Calculated properties

Within HSE06, the (001) surface plane of Cs2RbFe(CN)6 (P2_1/c) (N (out of CsN) termination above Cs (out of CsN) and C, from the bulk band edges) is found to have a surface electron affinity of 3.73 eV.
Sr2BN2Cl (Pnma) was studied in r2SCAN with spin–orbit coupling, where its valence spin splitting equals 0.00 meV, its valence spin splitting coefficient α equals 0.00 eV Å, its conduction spin splitting equals 0.00 meV and its conduction spin splitting coefficient α equals 0.00 eV Å.
Within r2SCAN, MgHfPd4Zn2 (P4/mmm) is found to have an interband ε2 (3 eV) of 11 and an interband ε2 (5 eV) of 6.4.
Within HSE06, La6Co2Pt (P-31m) (on the lattice of La6Co2Ni) is found to have a calculated band gap of 0.00 eV.
Within HSE06 with spin–orbit coupling, holes in BaMgPF (P4/nmm) is found to have a highest power factor over relaxation time (300 K) of 21 ×10¹⁰ W/(m K² s), a highest power factor over relaxation time (600 K) of 43 ×10¹⁰ W/(m K² s) and a highest power factor over relaxation time (900 K) of 68 ×10¹⁰ W/(m K² s).
Within r2SCAN, TiTaFe2 (Fm-3m) is found to have a mean Bader charge (Ti) of 1.33 e, a mean Bader charge (Ta) of 0.71 e and a mean Bader charge (Fe) of -1.02 e.
tephroite (Mn2SiO4) was studied in B3LYP, where its calculated least direct gap equals 4.02 eV.
TiV2Si6 (C222) (on the lattice of TiNb2Si6) was studied in BEEF-vdW, where its density of states within about 0.2 eV of the Fermi level equals 0.387 states/eV per atom.
SrThV2O8 (I-4m2) was studied in r2SCAN, where its shear modulus equals 38.5 GPa, its Young's modulus equals 104 GPa, its Poisson ratio equals 0.35, its density equals 5.12 g/cm³, its hydrostatic bulk modulus equals 115 GPa and its universal anisotropy index equals 5.9.
Within r2SCAN, Na2IrF6 (P-31m) (at 5 GPa) is found to have a lattice constant a of 5.297 Å, a lattice constant c of 4.508 Å, a density of 5.339 g/cm³, a mean distance to the nearest neighbour of 1.993 Å, a shortest distance from Ir to its first shell of neighbours of 1.936 Å and a longest distance from Ir to its first shell of neighbours of 1.936 Å.
Sc2CO (R-3m) was studied in r2SCAN+rVV10, where its shear modulus equals 131 GPa and its Young's modulus equals 316 GPa.
NaV2O4 (C2/c) was studied in r2SCAN, where its volume equals 11.8 Å³/atom. Experiment gives it a volume of 11.58 Å³/atom (293 K, diffraction).
Within r2SCAN+U+rVV10, CsTl2MoCl8 (P2/m) is found to have a field gradient Vzz (Mo) of 2.59 ×10²¹ V/m², a field gradient's asymmetry (Mo) of 0.21, a quadrupole coupling size (Mo) of 1.38 MHz and a highest NQR line (Mo) of 0.410 MHz.
Sr substituting for Ag (Sr_Ag) in Ag2InAlO4 (P-3m1) (in equilibrium with the phases into which the crystal would decompose) was studied in r2SCAN with HSE06 band edges, where its formation energy with Fermi level at valence band top (charge +1) equals 1.18 eV and its formation energy with Fermi level at valence band top (charge 0) equals 3.17 eV.
Within r2SCAN+rVV10, non-crystalline 49.1Ta2O5·26.3Ga2O3·24.6HfO2 (remark: a learned potential made the glass) is found to have a harmonic heat capacity (500 K) of 0.378 J/(g K) and a harmonic heat capacity (600 K) of 0.392 J/(g K).
Within HSE06, N on Al's site in Ga2AlN3 (Imm2) is found to have a transition level above valence band (+2/+1) of 1.09 eV, a transition level below conduction band (+2/+1) of 2.68 eV, a transition level above valence band (+1/0) of 2.19 eV, a transition level below conduction band (+1/0) of 1.58 eV, a transition level above valence band (0/-1) of 2.46 eV and a transition level below conduction band (0/-1) of 1.31 eV.
CrCo2 (Cm) (at 4 GPa) was studied in PBEsol, where its lattice constant a equals 8.930 Å, its lattice constant b equals 2.435 Å, its lattice constant c equals 5.772 Å, its density equals 9.276 g/cm³, its mean distance to the nearest neighbour equals 2.407 Å and its shortest distance from Cr to its first shell of neighbours equals 2.400 Å.
Na2IrN (P3_112) was studied in r2SCAN, where its density equals 5.98 g/cm³, its energy above competing phases equals 42 meV/atom and its cohesive energy equals 3.70 eV/atom.
orthorhombic Ru5Si3 (110)/cubic Ge (110) was studied in r2SCAN+rVV10 (remark: this method failed a lab check: work of separation), where its work of separation equals 3.28 J/m².
MgZn3 (Pmmn) was studied in r2SCAN, where its plasma frequency equals 7.42 eV, its rms Fermi velocity equals 11.9 ×10⁵ m/s, its resistivity times mean free path equals 11.1 ×10⁻¹⁶ Ω m², its lowest plasma frequency equals 6.86 eV, its highest plasma frequency equals 7.72 eV and its resistivity times mean free path along best axis equals 10.2 ×10⁻¹⁶ Ω m².
MgPd5Se (P4/mmm) was studied in PET-OMat-S (machine-learned potential), where its energy of formation equals -0.41 eV/atom.
Within r2SCAN, InPO4·H2O (P-1) is found to have a field gradient Vzz (In) of 5.47 ×10²¹ V/m², a field gradient's asymmetry (In) of 0.22, a quadrupole coupling size (In) of 102 MHz, a highest NQR line (In) of 17.0 MHz, a field gradient Vzz (P) of 1.63 ×10²¹ V/m² and a field gradient's asymmetry (P) of 0.72.
Within RPBE, LaOBr (P4/nmm) (remark: it relaxed far from the starting structure) is found to have an energy of formation of -2.89 eV/atom.
Within r2SCAN, YTi2In4 (I4/mmm) is found to have a states at the Fermi level per eV per atom of its element (Y 4d) of 0.54, a states at the Fermi level per eV per atom of its element (Ti 3d) of 1.10, a states at the Fermi level per eV per atom of its element (In 5s) of 0.020 and a states at the Fermi level per eV per atom of its element (In 5p) of 0.20.